r2SCAN+U predicts that trigonal AsFeO₄ (P3₁21) has a bulk modulus divided by modulus of rigidity of 1.68, a P-wave velocity VP of 3.51 km/s, a speed of sound (transverse waves) of 2.02 km/s, a mean acoustic wave velocity of 2.24 km/s, a ΘD of 272 K and an amorphous limit of the lattice thermal conductivity of 0.70 W/m-K. r2SCAN+rVV10 predicts that I41/amd ThSiO4(100) on Fm-3m GeTe(111) has an ideal work of separation (W_sep) of 0.42 J/m², a shortest interfacial contact distance of 2.07 Å and an interface dipole barrier of -0.66 eV. RPBE gives a (001) slab of orthorhombic As₂Rh₃Se₄ (Pbca) (slab: large) a RPBE-calculated adsorption energy E_ads for OH of 0.55 eV, a RPBE-calculated adsorption energy E_ads for OOH of 3.68 eV and an E_ads(OH) − E_ads(OOH) (RPBE) of -3.12 eV. r²SCAN gives orthorhombic BaIn₂Sn₆ (Immm) a V/N of 32 Å3/atom. GGA-PBEsol gives monoclinic Ca₂Fe₂Ge₂N (C2/m) a mean density of states in a window of roughly ±0.2 eV centred on EF of 0.478 states/eV per atom, an isotropic shear modulus μ (Hill approximation) of 57.97 GPa, a Young's modulus E in the Hill approximation of 143.0 GPa, a ν_VRH of 0.233, a longitudinal sound velocity vl (polycrystalline) of 5.641 km/s and a polycrystalline transverse sound velocity of 3.327 km/s. r2SCAN+SOC gives LaBiO4 (P21/c) (remark: The undoped crystal's own electrons and holes change the coefficient by 10 μV/K or more up to 10¹⁸ per cm³ at 900 K, and the second set's often at heavier doping and lower temperature too. Those values hang on the gap, and on giving electrons and holes the same relaxation time. r2SCAN usually makes a gap too narrow. HSE06 gives these bands a gap of 2.23 eV) a Seebeck coefficient α at 900 K without doping of -682 μV K⁻¹. r²SCAN predicts that TlAlP4O12 (C2/m) has a Tl 6s PDOS per atom integrated over occupied states of 1.9, a Tl 6s-band center vs. VBM (occupied states) of -1.41 eV, a Tl 6p PDOS per atom integrated over occupied states of 0.4, a Tl 6p-band center vs. VBM (occupied states) of -3.12 eV, an Al 3p PDOS per atom integrated over occupied states of 0.8 and an Al 3p-band center vs. VBM (occupied states) of -6.04 eV. vdW-DF-cx gives α-O₇V₂Zn₂ a direction-averaged hole mass mh (harmonic mean) of 2.010 m₀. MS2 predicts that cubic Al₅Er₃O₁₂ (Ia-3d) has a cell parameter a of 11.912 Å. Experiment gives it a = 11.993 Å (293 K, diffraction). r2SCAN+SOC gives electron carriers in triclinic Rb₂Mg(H₂P₂O₇)₂·2H₂O (P-1) a peak τ-scaled power factor σS²/τ at 300 K of 3.0 ×10¹⁰ W/(m K² s), a peak τ-scaled power factor σS²/τ at 600 K of 8.4 ×10¹⁰ W/(m K² s) and a peak τ-scaled power factor σS²/τ at 900 K of 15 ×10¹⁰ W/(m K² s). r²SCAN predicts that the dilute limit of Pt doping in L21 CuRh₂Sn (remark: it replaces Rh) has an enthalpy of solution at saturation of -0.02 eV and a solute-induced volume change of 1.8 Å³ per solute atom. r²SCAN predicts that Sc2Zr2N3 (C2/m) has an unscreened Drude plasma energy of 3.04 eV, a minimum principal-axis bare plasma energy ħω_p,min of 2.84 eV, a lowest plasmon energy of 14.24 eV, a −Re(ε)/Im(ε) at a wavelength of 633 nm of 0.05, a percentage of solar radiation absorbed by an opaque slab of 50 % and a luminous transmittance of a 10 nm thick film of 35 %. r²SCAN gives EuZnSn (Pnma) a density of states at the Fermi energy including spin-orbit interaction of 0.48 per eV per atom. GGA-PBEsol predicts that a neutral missing niobium atom in orthorhombic Ir₂NbW (Pmmm) (pure-element reservoirs, 32-atom supercell) has an E_form of 3.7 eV. r2SCAN+rVV10 predicts that monoclinic AuBi₂Se₂ (P2₁/m) has a density of states at the Fermi level of 0.19 per eV per atom. r²SCAN gives Rb2TbGaSi4O12 (C2/c) (remark: 4f levels left out) a convex hull distance ΔE_hull of 0.0 meV/atom and a mass per unit volume of 3.83 g/cc. r2SCAN+rVV10 gives tetragonal BiLa₄Te₃ (I4/mmm) a density of states at the Fermi level of 0.57 per eV per atom. r²SCAN predicts that cubic CaH₆IrRb (F-43m) has a convex hull distance ΔE_hull of 70 meV/atom, a cohesion energy of 3.20 eV per atom, a mass per unit volume of 4.65 g/cc and a spin-orbit-corrected formation energy per atom of -0.539 eV per atom. r²SCAN gives β-MoSi₂ (P6₂22) (shear strain of +1.8% between the [1-100] and [0001] directions) a softest optical mode frequency at q = 0 (negative if unstable) of 199.3 cm⁻¹. r2SCAN+U predicts that monoclinic CoF₄Li (P2₁/c) (remark: without LO-TO splitting) has a highest phonon wavenumber at q = 0 (without LO–TO splitting) of 596 cm⁻¹. r2SCAN+rVV10 gives monoclinic Bi₅Ge₂ (C2/m) a mass per unit volume of 9.19 g/cc, a formation energy with respect to competing phases of 163 meV/atom, a cohesion energy of 2.82 eV per atom and a density of states at the Fermi level of 0.38 per eV per atom. GFN1-xTB (tight binding) gives trigonal B₅GaP₆ (P3m1) (-1.5% (10-10) biaxial strain) a V/N of 13 Å3/atom. HSE06 predicts that phosphorus-site germanium in orthorhombic HgP₁₄Pb (Pnma) (Wyck. 4c, x/a = 0.09, y/b = 0.25, z/c = 0.39) has a (0/+1) charge transition level above the VBM of 0.43 eV, a (0/+1) charge transition level below the CBM of 1.61 eV, a (−1/0) charge transition level above the VBM of 0.68 eV and a (−1/0) charge transition level below the CBM of 1.36 eV. r2SCAN+rVV10 predicts that CeAg3I8 (R-3m) has a density of states at the Fermi level of 0.75 per eV per atom. r2SCAN shifted to the HSE06 gap predicts that orthorhombic Cu₂GaS₄Sb (Pmn2₁) has a refractive index at 589 nm for light polarized along a of 4.21, a real part of the refractive index for E ∥ b at 589 nm of 3.49 and a RI at 589 nm (along c) of 3.72. SevenNet-0 (machine-learned potential) predicts that tetragonal Au₂CdPd₆Zn₃ (I4mm) (remark: doubtful: it relaxed to a cell whose proportions differ from the given one's by over 8%) has a softest optical mode frequency at q = 0 (negative if unstable) of 48.30 cm⁻¹. r2SCAN+rVV10 gives trigonal CdI₆Np (P-31m) a largest sphere-integrated spin magnetisation of 3.15 μB. r²SCAN predicts that a (01-12) slab of β-CN₂Sr (R-3m) (outermost layer N, subsurface SrC) has a displacement of surface nitrogen atoms away from the middle of the slab of -0.24 Å. r²SCAN predicts that orthorhombic Sb₂Si₂Tm₅ (Cmce) has an elastic constant C11 of 156 GPa, an elastic constant C12 of 37.5 GPa, an elastic constant C13 of 37.9 GPa, an elastic constant C22 of 139 GPa, an elastic constant C23 of 20.6 GPa and an elastic constant C33 of 138 GPa. r²SCAN predicts that tetragonal NiO₆Sr₂W (uniaxial strain ε = -1% along [001]) has a V/N of 12 Å3/atom. In experiments on unstrained NiO6Sr2W (I4/m), the volume is 12.22 Å³/atom (diffraction). r²SCAN gives the Mössbauer hyperfine parameters of 119Sn in monoclinic Fe₃Sn₅Y₂ (C2/m) a ⟨δ⟩ relative to CaSnO₃ or SnO₂ of 1.87 mm/s. r2SCAN+U predicts that tetragonal GeNiO₄Zn (P4₁22) has a B0 of 193 GPa.